First-principles data

Compound & Space group & Functional & Result & measured \\
\hline
MoF3 (molybdenum trifluoride) & Pm-3m, cubic & HSE06 & max abs(m) in Mo atomic spheres 1.73 Bohr magnetons & MoF3 (rhombohedral VF3 type, R-3c): ordered moment 3 μB (for Mo, approximate, neutron diffraction) \\
In2GaCrO6 & R3 & HSE06 & max abs(m) in Cr atomic spheres 2.47 Bohr magnetons & - \\
TlCaMnCl5 & C2/c, monoclinic & HSE06 & max abs(m) in Mn atomic spheres 4.36 Bohr magnetons & - \\
KNiPdBr6 & C2 & HSE06 & max abs(m) in Ni atomic spheres 1.65 Bohr magnetons; max abs(m) in Pd atomic spheres 0.51 Bohr magnetons; max abs(m) in Br atomic spheres 0.18 Bohr magnetons & - \\
BiMgPtO6 & P42nm & HSE06 & max abs(m) in Pt atomic spheres 0.34 Bohr magnetons; max abs(m) in O atomic spheres 0.18 Bohr magnetons & - \\
CaCoPoO5 & C2/c, monoclinic & HSE06 & max abs(m) in Co atomic spheres 2.46 Bohr magnetons & - \\
CsNiPaTe3 & P21/m & HSE06 & max abs(m) in Ni atomic spheres 0.86 Bohr magnetons; max abs(m) in Pa atomic spheres 0.72 Bohr magnetons & - \\
ScTa2O6 & P321, trigonal & HSE06 & max abs(m) in Ta atomic spheres 0.28 Bohr magnetons & - \\
Tl2BaFe3F12 & C2/m & HSE06 & max abs(m) in Fe atomic spheres 4.08 Bohr magnetons; max abs(m) in F atomic spheres 0.11 Bohr magnetons & - \\
Cs2K4Fe2O5 & C2/m, monoclinic & HSE06 & max abs(m) in Fe atomic spheres 3.24 Bohr magnetons; max abs(m) in O atomic spheres 0.14 Bohr magnetons & - \\
KMoO(PO4)Cl & P4/nmm & HSE06 & max abs(m) in Mo atomic spheres 0.41 Bohr magnetons & KMoO(PO4)Cl (C2/m): ordered moment 0.54 μB (for Mo, 1.5 K, neutron powder diffraction) \\
AgPb2MnCl8 & P2/m & HSE06 & max abs(m) in Mn atomic spheres 4.44 Bohr magnetons; max abs(m) in Ag atomic spheres 0.34 Bohr magnetons; max abs(m) in Cl atomic spheres 0.11 Bohr magnetons & - \\